- Rb3Sc3PaS8 in R-3m: r2SCAN+rVV10 electron effective mass for density of states calculations 0.53 m_e, 300 K effective density of conduction-band states N_C 9.7e+18 cm^-3, energy of the next same-spin conduction band above the lowest conduction band 0.10 eV, energy distance to the bottom of the conduction band of opposite spin 0.08 eV, hole mass 24 m_e, hole DOS effective mass 7.3 m_e
- ScMg in Pmmn: r2SCAN average Bader volume of Sc 21.6 Å³, average Bader volume of Mg 25.6 Å³
- Ti6MnRu5 in Immm: the RPA on formation and cohesion (on r2SCAN's orbitals) (remark: from hcp Ti and α-Mn) ΔE_f^RPA -0.689 eV atom⁻¹
- In6Ga2Sn in C2/m: r2SCAN interband part of Im ε(ω) at a photon energy of 0.5 eV 207, interband part of Im ε(ω) at a photon energy of 0.75 eV 119, interband part of Im ε(ω) at a photon energy of 1 eV 74, interband part of Im ε(ω) at a photon energy of 1.25 eV 58, interband part of Im ε(ω) at a photon energy of 1.5 eV 38, interband part of Im ε(ω) at a photon energy of 2 eV 17
- ordered In0.5Ga0.5S in Pmn21, -2.4% axial strain along [010] at fixed cross-section: r2SCAN avg. NN distance r_NN 2.401 Å, shortest bond length from S to its first coordination sphere 2.303 Å, maximum first-shell bond length around sulfur 2.531 Å
- Ca0.6Si0.4O1.4/WSe2 monolayer gate stack: r2SCAN with hybrid band edges (remark: a learned potential made the glass; this method failed its lab check) conduction band lineup (insulator measured from the semiconductor) 2.675 eV, valence band lineup (semiconductor measured from the insulator) 2.337 eV
- (110)-oriented zinc-blende InP surface: HSE06, as a correction to r2SCAN+rVV10 surface ionization energy I from DFT-HSE06 5.56 eV, surface hybrid-functional (HSE06) electron affinity at the most stable facet 3.96 eV [measured: surface ionisation energy 5.85 eV ((110) face, photoemission), surface electron affinity 4.4 eV ((110) face, derived from the photoelectric threshold)]
- ordered Sr3.5Ca0.5PdO6 in R32: r2SCAN Fröhlich α (electrons) 4.69, electron-polaron binding energy E_b 252 meV, hole Fröhlich coupling constant 3.44, hole polaron binding energy 179 meV, hole effective mass including the polaron correction 3.9 m_e, mean longitudinal optical phonon energy 50 meV
- ZrAu2Al in Fm-3m, Hf_{Zr} defect, 1 in every 8 substituted: LDA density of electronic states g(E) within roughly 0.4 eV on either side of the Fermi level 0.358 states/eV per atom
- Bi2In2Sb2Se9 in C2/m: r2SCAN+D3(BJ) (remark: doubtful) hole eff. mass (directional harmonic avg.) 0.483 m_e
- Tl2Ru2O7 in Fd-3m: r2SCAN total magnetic moment per atom 0.0 Bohr magnetons per atom
- Cu2Al6O5(BO3)4 in Cm, at a temperature of 300 K: r2SCAN lattice thermal conductivity along the a axis within a single 100 nm grain 1.7 W/(m·K), κ_L ∥ b (within one 100 nm grain) 2.8 W/(m·K), phonon thermal conductivity in the c direction inside one 100 nm grain 1.7 W/(m·K)
- Sb2F7 in P21/m, n-type carriers: r2SCAN + spin-orbit coupling absolute Seebeck coefficient S(T = 600 K) at doping level N = 1e+18 cm⁻³ -724 μV/K, absolute Seebeck coefficient S(T = 600 K) at doping level N = 1e+19 cm⁻³ -526 μV/K, absolute Seebeck coefficient S(T = 600 K) at doping level N = 1e+20 cm⁻³ -328 μV/K, absolute Seebeck coefficient S(T = 600 K) at doping level N = 1e+21 cm⁻³ -133 μV/K
- SnTc(PO4)2 in C2/m: r2SCAN average electron effective mass 5.10 m_e
- HgF2(100)/WSe2(0001) interface, coincidence cell 2: r2SCAN+rVV10 interface separation energy 0.393 J/m2, shortest interatomic distance across the interface 2.91 Å
- (10-11)-oriented SrAlSiH surface in P3m1, H-terminated, with Al beneath and, on the other side, Si-terminated, with Sr beneath: r2SCAN average surface energy 1.23 J/m2, tensile surface stress averaged over both faces and all in-plane directions 0.4 N/m
- Tl2PbNpCl8 in P2/m: r2SCAN+U Np local moment 2.86 Bohr magnetons
- (10-10)-oriented ordered Sn0.5Ge0.5 surface in P63mc, H-terminated 11.2 Å slab: LDA E_vac − E_VBM 4.5 eV
- SrGeS2 in Pmc21: r2SCAN energy spacing of the two uppermost valence bands 0.01 eV
- Ba2MgAs2 in Cmc21, Co_{Mg} defect: r2SCAN+rVV10 with HSE06 band edges trap level E_t − E_v (+1/0) 0.06 eV, donor ionization energy (+1/0) 1.40 eV, acceptor ionization energy (0/-1) 0.93 eV, trap depth E_c − E_t (0/-1) 0.54 eV
- δ-NbN(100)/Cu2CdSiS4(010) interface: r2SCAN+rVV10 shortest interatomic distance across the interface 2.01 Å, interface dipole Δ -0.805 eV
- CuRh2O6 in Pmn21: r2SCAN energy above the ground-state hull 62 meV per atom, atomisation energy per atom 4.29 eV atom⁻¹, ρ 6.65 g/cc
- Ra2CeO4 in Pbam: r2SCAN E_form -3.1 eV atom⁻¹
- TiAg2In in F-43m: PET-OMAD-S (machine-learned potential) E_form 0.0 eV atom⁻¹